Task: estimate the DFT-r2SCAN result for Ir₃Rh₃V₂ (Pm).
Answer: energy above hull 0.0 meV/atom, cohesive energy 6.38 eV/atom, states at Fermi level 0.44 per eV per atom, unenhanced Sommerfeld coefficient 8.24 mJ/(mol K²), density 15.08 g/cm³ and formation energy with spin-orbit coupling -0.497 eV/atom

Q: What does DFT-r2SCAN give for NpPa₂O₆ (P-3m1)?
A: The energy above hull is 1 meV/atom, the cohesive energy is 7.65 eV/atom, the states at Fermi level is 0.32 per eV per atom, the unenhanced Sommerfeld coefficient is 6.84 mJ/(mol K²), the density is 10.7 g/cm³ and the formation energy with spin-orbit coupling is -3.855 eV/atom.

When WO3 (P21/c) is measured, the standard entropy is 75.92 J/(mol K) (298.15 K, evaluated compilation).
Task: estimate the r2SCAN+U, harmonic result for WO₃ (Cc).
Answer: ratio of the lowest phonon gap's upper edge to its lower (1 if there is no gap) by r2SCAN+U 1.18, zero-point energy by r2SCAN+U 76.7 meV per atom and vibrational entropy at 298 K by r2SCAN+U 72.4 J/(mol K)

Q: What does DFT-r2SCAN give for InScZnF₆ (P312)?
A: The isochoric heat capacity (50 K) is 63.0 J/(mol K), the isochoric heat capacity (100 K) is 113.4 J/(mol K), the isochoric heat capacity (200 K) is 171.9 J/(mol K), the isochoric heat capacity (298 K) is 196.2 J/(mol K), the isochoric heat capacity (600 K) is 216.9 J/(mol K) and the isochoric heat capacity (1000 K) is 221.4 J/(mol K).

Q: What does DFT-r2SCAN give for ZnPr₂BaS₅ (I4/mcm)?
A: The isochoric heat capacity (50 K) is 74.7 J/(mol K), the isochoric heat capacity (100 K) is 144.9 J/(mol K), the isochoric heat capacity (200 K) is 195.3 J/(mol K), the isochoric heat capacity (298 K) is 209.7 J/(mol K), the isochoric heat capacity (600 K) is 220.5 J/(mol K) and the isochoric heat capacity (1000 K) is 223.2 J/(mol K).

Q: What does PBEsol+DMFT at 600 K with a fixed double counting give for Ti₄YN₆ (C2) (double counting: fixed, bands: pbesol, kelvin: 600)?
A: The magnetic ions' share of the states at the poorer edge of the gap by DMFT, taken as 0 if there is no gap or a wide band sets it is 0.00 % and the electronic heat capacity coefficient by DMFT is 5.9 mJ/(mol K²).

Q: What does DFT-r2SCAN give for Al₉Rh₈Ti₁₃ (R3m)?
A: The energy above hull is 0.0 meV/atom, the cohesive energy is 5.36 eV/atom, the states at Fermi level is 0.21 per eV per atom, the unenhanced Sommerfeld coefficient is 15.0 mJ/(mol K²) and the density is 6.07 g/cm³.

Q: What does DFT-r2SCAN give for Gd2YNiPt2Sn3 (Amm2)?
A: The energy above hull is 1 meV/atom, the cohesive energy is 5.23 eV/atom, the states at Fermi level is 0.29 per eV per atom, the unenhanced Sommerfeld coefficient is 6.21 mJ/(mol K²), the density is 10.5 g/cm³ and the formation energy with spin-orbit coupling is -1.003 eV/atom.

Task: estimate the r2SCAN+rVV10 result for Pu₃PaRb₄S₈ (R-3m).
Answer: energy above hull 0.0 meV/atom, cohesive energy 4.78 eV/atom, states at Fermi level 0.65 per eV per atom, unenhanced Sommerfeld coefficient 24.3 mJ/(mol K²), density 5.70 g/cm³ and formation energy with spin-orbit coupling -1.892 eV/atom

Q: What does DFT-r2SCAN give for ZnAu₂Ba (R-3m)?
A: The energy above hull is 46 meV/atom, the cohesive energy is 3.20 eV/atom, the states at Fermi level is 0.43 per eV per atom, the unenhanced Sommerfeld coefficient is 4.04 mJ/(mol K²), the density is 9.75 g/cm³ and the formation energy with spin-orbit coupling is -0.611 eV/atom.

Task: estimate the r2SCAN+rVV10 result for Ba2RhGa (R3m).
Answer: energy above hull 22 meV/atom, cohesive energy 3.79 eV/atom, states at Fermi level 0.95 per eV per atom, unenhanced Sommerfeld coefficient 8.96 mJ/(mol K²) and density 5.09 g/cm³

Q: What does PBEsol+DMFT give for ordered ZrTiGe₀.₅Si₀.₅ (P4mm) ((001) in-plane biaxial strain of -1%)?
A: The electronic heat capacity coefficient γ is 7.899 mJ/(mol K²).

Task: estimate the a learned potential, harmonic, on a structure that the potential relaxed and DFT didn't result for CuMo₆Ge (Pm-3) (element: Ge).
Answer: ratio of the lowest phonon gap's upper edge to its lower (1 if there is no gap) by a learned potential 1, zero-point energy by a learned potential 35.8 meV per atom, vibrational entropy at 298 K by a learned potential 230.4 J/(mol K), mean frequency of Ge's vibrations by a learned potential 199 cm⁻¹ and root-mean-square displacement of Ge along one axis at 298 K by a learned potential 0.061 Å

Q: What does DFT-r2SCAN give for SrPdP (P213)?
A: The energy above hull is 17 meV/atom, the cohesive energy is 4.19 eV/atom, the states at Fermi level is 0.20 per eV per atom, the unenhanced Sommerfeld coefficient is 1.38 mJ/(mol K²) and the density is 5.64 g/cm³.

Q: What does DFT-r2SCAN give for Pt₂PdB (Pnma)?
A: The energy above hull is 5 meV/atom, the cohesive energy is 5.66 eV/atom, the states at Fermi level is 0.40 per eV per atom, the unenhanced Sommerfeld coefficient is 3.76 mJ/(mol K²), the density is 15.97 g/cm³ and the formation energy with spin-orbit coupling is -0.223 eV/atom.

Task: estimate the r2SCAN, harmonic, at constant volume result for half-Heusler SnAuMg.
Answer: harmonic heat capacity at 298 K by r2SCAN 71.7 J/(mol K)

Task: estimate the DFT-r2SCAN result for V4Cr2Zn3C3 (C2/c).
Answer: energy above hull 132 meV/atom, cohesive energy 4.70 eV/atom, states at Fermi level 0.33 per eV per atom, unenhanced Sommerfeld coefficient 9.5 mJ/(mol K²) and density 6.35 g/cm³

Task: estimate the PBEsol+DMFT result for RuAg7 (I4/mmm).
Answer: electronic heat capacity coefficient γ 19.088 mJ/(mol K²)

Task: estimate the DFT-r2SCAN result for CuBaGe (P2₁3).
Answer: energy above hull 41 meV/atom, cohesive energy 3.71 eV/atom, states at Fermi level 0.40 per eV per atom, unenhanced Sommerfeld coefficient 2.85 mJ/(mol K²) and density 6.01 g/cm³

Task: estimate the r2SCAN, harmonic, at constant volume result for Hf₅Ge₄ (Pnma).
Answer: harmonic heat capacity at 298 K by r2SCAN 213.3 J/(mol K)

Task: estimate the DFT-r2SCAN result for Ru2InSn (P4/mmm).
Answer: energy above hull 63 meV/atom, cohesive energy 4.64 eV/atom, states at Fermi level 0.31 per eV per atom, unenhanced Sommerfeld coefficient 2.96 mJ/(mol K²), density 11.05 g/cm³ and formation energy with spin-orbit coupling -0.079 eV/atom

Task: estimate the DFT-r2SCAN result for Pt₉Nb₂Mg (P4/mmm).
Answer: energy above hull 22 meV/atom, cohesive energy 6.18 eV/atom, states at Fermi level 0.20 per eV per atom, unenhanced Sommerfeld coefficient 5.5 mJ/(mol K²), density 17.5 g/cm³ and formation energy with spin-orbit coupling -0.686 eV/atom

Task: estimate the DFT-r2SCAN result for Hf₈C₅N₃ (R-3m).
Answer: energy above hull 5 meV/atom, cohesive energy 7.92 eV/atom, states at Fermi level 0.20 per eV per atom, unenhanced Sommerfeld coefficient 7.5 mJ/(mol K²), density 13.05 g/cm³ and formation energy with spin-orbit coupling -1.454 eV/atom

Task: estimate the r2SCAN+rVV10 result for ordered Ga₀.₈Al₀.₂Sb (R3m).
Answer: isochoric heat capacity (50 K) 17.6 J/(mol K), isochoric heat capacity (100 K) 32.6 J/(mol K), isochoric heat capacity (200 K) 43.8 J/(mol K), isochoric heat capacity (298 K) 47.0 J/(mol K), isochoric heat capacity (600 K) 49.2 J/(mol K) and isochoric heat capacity (1000 K) 49.6 J/(mol K)

Q: What does PBEsol+DMFT give for Cu₄MnS₅ (I-4)?
A: The electronic heat capacity coefficient γ is 22.00 mJ/(mol K²).

Task: estimate the DFT-r2SCAN result for Zn₅Pt₄Ni (P4/mmm).
Answer: energy above hull 14 meV/atom, cohesive energy 4.02 eV/atom, states at Fermi level 0.24 per eV per atom, unenhanced Sommerfeld coefficient 5.6 mJ/(mol K²), density 14.19 g/cm³ and formation energy with spin-orbit coupling -0.521 eV/atom

Task: estimate the DFT-r2SCAN result for FeMnSrAs₂ (I-4m2).
Answer: energy above hull 39 meV/atom, cohesive energy 3.83 eV/atom, states at Fermi level 0.08 per eV per atom, unenhanced Sommerfeld coefficient 0.95 mJ/(mol K²) and density 5.56 g/cm³

Task: estimate the DFT-PBEsol result for ScS (P6₃/mmc).
Answer: entropy at 298.15 K 49.50 J/(mol K)

Task: estimate the PBEsol+DMFT result for Ir₂FeCr (Pmmm).
Answer: electronic heat capacity coefficient γ 30.092 mJ/(mol K²)

Task: estimate the DFT-r2SCAN result for Pd₁₂TiMg₃ (P4/mmm).
Answer: energy above hull 10 meV/atom, cohesive energy 4.21 eV/atom, states at Fermi level 0.91 per eV per atom, unenhanced Sommerfeld coefficient 34.4 mJ/(mol K²) and density 9.61 g/cm³

Task: estimate the PBEsol+DMFT result for MoYB₄ (P6/mmm).
Answer: electronic heat capacity coefficient γ 4.236 mJ/(mol K²)

Task: estimate the DFT-r2SCAN result for Co₆Sc₁₂Si (Im-3).
Answer: energy above hull 68 meV/atom, cohesive energy 4.51 eV/atom, states at Fermi level 0.43 per eV per atom, unenhanced Sommerfeld coefficient 19.4 mJ/(mol K²) and density 4.34 g/cm³